First-principles data

ordered Hg0.5Cd0.25Zn0.25S (I-42m, tetragonal), zinc-site chromium / r²SCAN with HSE06 band edges (remark: further charges may be stable) / zero-phonon energy for electron capture at a centre of charge +2 0.79 eV / lattice relaxation energy for electron capture by the +2 charge state 0.41 eV / mean phonon energy Eph for capture of an electron by the +2 charge state 30 meV / HR factor S, lower limit (e⁻ capture, charge state +2) 13.4 / classical electron capture barrier ΔEb (initial charge +2) 0.09 eV / emission peak energy for radiative electron capture in charge state +2 0.38 eV
InMn2Pt5 (Pbam, orthorhombic) / r2SCAN / partial DOS of Mn 3d states at EF per eV and Mn atom 0.13 / partial DOS of Pt 5d states at EF per eV and Pt atom 0.26 / partial DOS of In 5s states at EF per eV and In atom 0.045 / partial DOS of In 5p states at EF per eV and In atom 0.22
GaOSbSr (P6_3mc, hexagonal), at a temperature of 300 K / r2SCAN / κL ∥ a (within one 100 nm grain) 5.4 W/mK / b-axis lattice thermal conductivity of a single 100 nm grain 5.4 W/mK / lattice thermal conductivity along the c axis within a single 100 nm grain 2.1 W/mK
SSeSi (Ima2, orthorhombic) / r²SCAN+rVV10 and r²SCAN / main Raman peak position 320 1/cm / percentage share of the strongest Raman line in the spectrum's area 50 / Raman efficiency of the strongest peak 1000 ×10⁻⁹ per cm per sr / combined scattering efficiency of all Raman-active modes 2000 ×10⁻⁹ per cm per sr / directionally averaged high-frequency permittivity 4.28
AsCa4OSb (I4mm, tetragonal) / r²SCAN + spin-orbit coupling / Seebeck coefficient at zero doping and T = 900 K -221 μV K⁻¹
Ga2SnBi (P21/m) / r²SCAN+rVV10 / density of states at the Fermi level 0.43 per eV per atom
CrFO4Y (P2_1/c, monoclinic) / r²SCAN+U / bulk modulus K 91 GPa
Ca2Ge4MnPd3 (P-4m2, tetragonal) / r2SCAN / EFG Vzz (Ca) 0.95 ×10²¹ V/m² / asymmetry parameter η of the Ca EFG tensor 0.20 / abs(CQ) for Ca 0.939 MHz / maximum calcium nuclear quadrupole resonance (NQR) frequency 0.200 MHz / EFG Vzz (Mn) 1.34 ×10²¹ V/m² / asymmetry parameter η of the Mn EFG tensor 0.00
AmBa2HfO6 (P4/mmm, tetragonal) / r2SCAN / D_calc 8.34 g/cm^3 / ΔE vs. competing phases 40 meV atom⁻¹ / E_coh per atom 6.30 eV atom⁻¹
Cd3TeO6 (cadmium orthotellurate) (R-3, rhombohedral), n-type conduction / r²SCAN + spin-orbit coupling / largest ratio of power factor to scattering time at room temperature 2.0 ×10¹⁰ W/(m K² s) / largest ratio of power factor to scattering time at 600 K 5.6 ×10¹⁰ W/(m K² s) / largest ratio of power factor to scattering time at 900 K 10 ×10¹⁰ W/(m K² s)
La2MgO6Ti (C2/m, monoclinic) / MACE-MPA-0+D3(BJ) (machine-learned potential) / cell volume per atom 12.2 Å^3/atom [experiment: La2MgO6Ti (P21/c): volume = 12.10 Å³/atom (diffraction)]
AlC2GeNb4 (P-6m2, hexagonal) / PET-OMat-S (machine-learned potential) / minimum optical phonon frequency ω_min at the Γ point (imaginary modes negative) 86.77 1/cm
Ag2O2Pd (Immm, orthorhombic), holes in the valence band / HSE06 + spin-orbit coupling / Seebeck coefficient at 600 K and a carrier concentration of 1e+18 cm⁻³ 679 μV K⁻¹ / Seebeck coefficient at 600 K and a carrier concentration of 1e+19 cm⁻³ 481 μV K⁻¹ / Seebeck coefficient at 600 K and a carrier concentration of 1e+20 cm⁻³ 287 μV K⁻¹ / Seebeck coefficient at 600 K and a carrier concentration of 1e+21 cm⁻³ 127 μV K⁻¹
LiCl·H2O (Cmcm) / r2SCAN / Li phonon band center 278 1/cm / O phonon band center 399 1/cm / H phonon band center 1664 1/cm / Cl phonon band center 136 1/cm
AsCl6KZn (P312, trigonal) / r²SCAN+rVV10 / electron DOS effective mass 2.4 m_e / effective conduction band density of states (300 K) 9e+19 per cm³ / energy difference between the first and second conduction bands 0.28 eV / hole effective mass 15 m_e / density-of-states mass md* for holes 22 m_e / Nv at room temperature 2.6e+21 per cm³
Sr2GeO4 (strontium orthogermanate) (I4/mmm, tetragonal) / r2SCAN / cell volume per atom 13.0 Å^3/atom
AlAuS2 (C2, monoclinic) / r2SCAN / energy above the ground-state hull 76 meV atom⁻¹ / E_coh per atom 4.01 eV atom⁻¹ / D_calc 5.31 g/cm^3 / heat of formation with spin-orbit effects included -0.773 eV atom⁻¹
Zn2NCl (Pna21) / HSE06 / high-frequency dielectric constant 4.07 / refr. index 2.02 / birefringence 0.047 / below-gap reflectance 0.114 / electronic polarizability volume 8.14 Å³ per formula unit
CoCrSbO6 (P42nm), at 300 K / r²SCAN+U / cubic force at classical thermal amplitudes (% of harmonic) 13 / four-phonon scattering as a percentage of all scattering of heat-carrying phonons 2 / coherences' conductivity κC as a percentage of total lattice thermal conductivity 2
Br6RuTi (P-31m, trigonal) / HSE06 / calculated VBM–CBM gap 1.44 eV
B2Ba2CoO6 (C2/m, monoclinic) / r2SCAN (remark: not the ground state) / cell volume per atom 12.5 Å^3/atom
monoclinic zirconia (P2_1/c, monoclinic), zirconium-site scandium paired with an oxygen-site vacancy / r2SCAN / charge-state transition level (+2/+1) referenced to the VBM -0.22 eV / charge-state transition level (+1/0) referenced to the VBM 3.21 eV / charge-state transition level (0/-1) referenced to the VBM 3.76 eV
IrP2Si3 (P1, triclinic) / r²SCAN shifted to the HSE06 gap / index of refraction at 28° to the a-axis for a wavelength of 589 nm 4.15 / RI at 589 nm (vibration direction 11° from b) 4.45 / n at 589 nm along the indicatrix axis 34° from the crystallographic c axis 4.90
TaNb3AsBi3 (Pmm2), +2.4% uniaxial strain along [010] / WC / density of states within about 0.2 eV of the Fermi energy 0.308 states/eV per atom
OsSi2 (osmium disilicide) (C2/m, monoclinic), (10-1) surface plane / r2SCAN / surface energy γ 1.93 J m-2
MgGeP2 (P-4m2) / r2SCAN / magnetization M 0.00 μ_B/atom
RuO2(110) on a PtO2(110) substrate / r²SCAN+rVV10 (remark: this method failed a lab check: work of separation) / work of separation 3.47 J m-2
ordered Hg0.5Zn0.5S0.25Se0.75 (R3m, rhombohedral) / HSE06 / calculated minimum direct band gap 0.596 eV
O10Sn3Ti2 (P-42_1m, tetragonal) / r²SCAN+rVV10 / D_calc 5.97 g/cm^3 / ΔE vs. competing phases 21 meV atom⁻¹ / E_coh per atom 5.75 eV atom⁻¹
BiInS3 (Ama2) / r²SCAN+rVV10 and r²SCAN / electron Fröhlich parameter αe 0.982 / polaron binding energy E_pol (electron) 30 meV / electron polaron mass 0.43 m_e / effective longitudinal optical phonon frequency 30 meV
beta-Si3N4 (P63/m), temperature: 300 / r2SCAN / c-axis lattice thermal conductivity at room temperature from the Boltzmann transport equation with r2SCAN 318.51 W/mK [experiment: thermal conductivity = 180 W/(m K) (β, along c, individual grain in sintered ceramic, thermoreflectance microscopy)]
alpha-zinc phosphate, at a temperature of 600 K / r2SCAN / κL ∥ a (within one 100 nm grain) 1.3 W/mK / b-axis lattice thermal conductivity of a single 100 nm grain 1.3 W/mK / lattice thermal conductivity along the c axis within a single 100 nm grain 0.99 W/mK